{"formula": "Y3Zn8", "sg": "Immm", "xc": "DFT (r2SCAN)", "energy above hull [meV/atom]": 23, "cohesive energy [eV/atom]": 2.59, "states at Fermi level [per eV per atom]": 0.55, "unenhanced Sommerfeld coefficient [mJ/(mol K²)]": 14.3, "density [g/cm³]": 6.29}
{"formula": "LaCoGe", "sg": "Pnma, orthorhombic", "xc": "DFT (r2SCAN)", "energy above hull [meV/atom]": 107, "cohesive energy [eV/atom]": 4.71, "states at Fermi level [per eV per atom]": 0.46, "unenhanced Sommerfeld coefficient [mJ/(mol K²)]": 3.24, "density [g/cm³]": 7.61}
{"formula": "MoFe2B4", "sg": "Immm, orthorhombic", "xc": "DFT (r2SCAN)", "energy above hull [meV/atom]": 30, "cohesive energy [eV/atom]": 5.99, "states at Fermi level [per eV per atom]": 0.31, "unenhanced Sommerfeld coefficient [mJ/(mol K²)]": 5.11, "density [g/cm³]": 7.11}
{"formula": "Ti2MoSb", "sg": "P4/mmm, tetragonal", "xc": "DFT (r2SCAN)", "energy above hull [meV/atom]": 62, "cohesive energy [eV/atom]": 4.75, "states at Fermi level [per eV per atom]": 0.66, "unenhanced Sommerfeld coefficient [mJ/(mol K²)]": 6.24, "density [g/cm³]": 7.54, "formation energy with spin-orbit coupling [eV/atom]": -0.362}
{"formula": "USbTe", "sg": "P4/nmm, tetragonal", "expt.": "Sommerfeld coefficient 39.9 mJ/(mol K²) (from the heat capacity, on a single crystal)", "xc": "r²SCAN+rVV10", "energy above hull [meV/atom]": 0.0, "cohesive energy [eV/atom]": 4.69, "states at Fermi level [per eV per atom]": 0.63, "unenhanced Sommerfeld coefficient [mJ/(mol K²)]": 4.44, "density [g/cm³]": 9.36, "formation energy with spin-orbit coupling [eV/atom]": -0.900}
{"formula": "Y4GeSe2", "sg": "Cmcm", "xc": "r²SCAN+rVV10", "energy above hull [meV/atom]": 90, "cohesive energy [eV/atom]": 5.32, "states at Fermi level [per eV per atom]": 0.50, "unenhanced Sommerfeld coefficient [mJ/(mol K²)]": 8.26, "density [g/cm³]": 5.47}
{"formula": "Sr2MgPtO6", "sg": "R-3", "xc": "DFT (r2SCAN)", "energy above hull [meV/atom]": 0.0, "cohesive energy [eV/atom]": 4.91, "states at Fermi level [per eV per atom]": 0.33, "unenhanced Sommerfeld coefficient [mJ/(mol K²)]": 7.8, "density [g/cm³]": 6.62, "formation energy with spin-orbit coupling [eV/atom]": -2.130}
{"formula": "VRuRhGa", "sg": "P4mm", "xc": "DFT (r2SCAN)", "energy above hull [meV/atom]": 72, "cohesive energy [eV/atom]": 5.33, "states at Fermi level [per eV per atom]": 0.63, "unenhanced Sommerfeld coefficient [mJ/(mol K²)]": 5.92, "density [g/cm³]": 9.97}
{"formula": "Mo2Pd5Pt5", "sg": "C2/m", "xc": "DFT (r2SCAN)", "energy above hull [meV/atom]": 26, "cohesive energy [eV/atom]": 5.20, "states at Fermi level [per eV per atom]": 0.80, "unenhanced Sommerfeld coefficient [mJ/(mol K²)]": 22.7, "density [g/cm³]": 15.62, "formation energy with spin-orbit coupling [eV/atom]": -0.186}
{"formula": "Ca2Pt2In3", "sg": "C2/m", "xc": "DFT (r2SCAN)", "energy above hull [meV/atom]": 53, "cohesive energy [eV/atom]": 4.07, "states at Fermi level [per eV per atom]": 0.34, "unenhanced Sommerfeld coefficient [mJ/(mol K²)]": 5.60, "density [g/cm³]": 8.50, "formation energy with spin-orbit coupling [eV/atom]": -0.806}
{"formula": "Ba6AsSe2I3", "sg": "C2/m, monoclinic", "xc": "r²SCAN+rVV10", "energy above hull [meV/atom]": 0.0, "cohesive energy [eV/atom]": 4.13, "states at Fermi level [per eV per atom]": 0.39, "unenhanced Sommerfeld coefficient [mJ/(mol K²)]": 10.9, "density [g/cm³]": 5.07, "formation energy with spin-orbit coupling [eV/atom]": -1.937}
{"formula": "Zr3Mn2", "sg": "C2/c, monoclinic", "xc": "DFT (r2SCAN)", "energy above hull [meV/atom]": 103, "cohesive energy [eV/atom]": 4.71, "states at Fermi level [per eV per atom]": 0.98, "unenhanced Sommerfeld coefficient [mJ/(mol K²)]": 11.50, "density [g/cm³]": 6.41}
{"formula": "AgS2", "sg": "Pa-3, cubic", "xc": "DFT (r2SCAN)", "energy above hull [meV/atom]": 0.0, "cohesive energy [eV/atom]": 3.01, "states at Fermi level [per eV per atom]": 0.44, "unenhanced Sommerfeld coefficient [mJ/(mol K²)]": 3.12, "density [g/cm³]": 4.80}
{"formula": "Pd2Cu5Ag", "sg": "I4/mmm, tetragonal", "xc": "DFT (r2SCAN)", "energy above hull [meV/atom]": 52, "cohesive energy [eV/atom]": 3.86, "states at Fermi level [per eV per atom]": 0.31, "unenhanced Sommerfeld coefficient [mJ/(mol K²)]": 5.92, "density [g/cm³]": 10.09}
{"formula": "LaNiOs", "sg": "Imma, orthorhombic", "xc": "DFT (r2SCAN)", "energy above hull [meV/atom]": 0.0, "cohesive energy [eV/atom]": 5.77, "states at Fermi level [per eV per atom]": 0.66, "unenhanced Sommerfeld coefficient [mJ/(mol K²)]": 4.65, "density [g/cm³]": 12, "formation energy with spin-orbit coupling [eV/atom]": -0.200}
{"formula": "LaAsSe", "sg": "P2_1/m, monoclinic", "xc": "r²SCAN+rVV10", "energy above hull [meV/atom]": 13, "cohesive energy [eV/atom]": 5.13, "states at Fermi level [per eV per atom]": 0.013, "unenhanced Sommerfeld coefficient [mJ/(mol K²)]": 0.09, "density [g/cm³]": 6.36}
{"formula": "Sc10Ge4N3", "sg": "I4/mmm", "xc": "DFT (r2SCAN)", "energy above hull [meV/atom]": 90, "cohesive energy [eV/atom]": 5.39, "states at Fermi level [per eV per atom]": 0.61, "unenhanced Sommerfeld coefficient [mJ/(mol K²)]": 24.3, "density [g/cm³]": 4.44}
{"formula": "AgMnO3", "sg": "Cmmm, orthorhombic", "xc": "r²SCAN+U", "energy above hull [meV/atom]": 44, "states at Fermi level [per eV per atom]": 0.28, "unenhanced Sommerfeld coefficient [mJ/(mol K²)]": 3.35, "density [g/cm³]": 6.45}
{"formula": "BaPtSi3", "sg": "I4mm, tetragonal", "expt.": "Sommerfeld coefficient 5.7 mJ/(mol K²) (BaNiSn3 type, heat capacity)", "xc": "DFT (r2SCAN)", "energy above hull [meV/atom]": 14, "cohesive energy [eV/atom]": 4.99, "states at Fermi level [per eV per atom]": 0.33, "unenhanced Sommerfeld coefficient [mJ/(mol K²)]": 3.85, "density [g/cm³]": 7.01, "formation energy with spin-orbit coupling [eV/atom]": -0.639}
{"formula": "Zr2NiPdCu2In2", "sg": "P-4m2, tetragonal", "xc": "DFT (r2SCAN)", "energy above hull [meV/atom]": 4, "cohesive energy [eV/atom]": 4.54, "states at Fermi level [per eV per atom]": 0.37, "unenhanced Sommerfeld coefficient [mJ/(mol K²)]": 6.96, "density [g/cm³]": 8.88}
{"formula": "Pu3SnH", "sg": "Pm-3m", "xc": "DFT (r2SCAN)", "energy above hull [meV/atom]": 0.0, "cohesive energy [eV/atom]": 3.69, "states at Fermi level [per eV per atom]": 2.41, "unenhanced Sommerfeld coefficient [mJ/(mol K²)]": 28.35, "density [g/cm³]": 12.49, "formation energy with spin-orbit coupling [eV/atom]": -0.573}
{"formula": "ScNi15Ge4", "sg": "P4/mmm, tetragonal", "xc": "DFT (r2SCAN)", "energy above hull [meV/atom]": 20, "cohesive energy [eV/atom]": 4.73, "states at Fermi level [per eV per atom]": 0.60, "unenhanced Sommerfeld coefficient [mJ/(mol K²)]": 28.2, "density [g/cm³]": 8.94}
{"formula": "CeRePO", "sg": "P4/nmm", "xc": "DFT (r2SCAN)", "energy above hull [meV/atom]": 26, "cohesive energy [eV/atom]": 6.39, "states at Fermi level [per eV per atom]": 0.84, "unenhanced Sommerfeld coefficient [mJ/(mol K²)]": 7.92, "density [g/cm³]": 9.41, "formation energy with spin-orbit coupling [eV/atom]": -1.947}
{"formula": "Ba5Ag2AuO", "sg": "Cmc2_1, orthorhombic", "xc": "DFT (r2SCAN)", "energy above hull [meV/atom]": 47, "cohesive energy [eV/atom]": 3.34, "states at Fermi level [per eV per atom]": 0.63, "unenhanced Sommerfeld coefficient [mJ/(mol K²)]": 13.32, "density [g/cm³]": 5.46, "formation energy with spin-orbit coupling [eV/atom]": -0.870}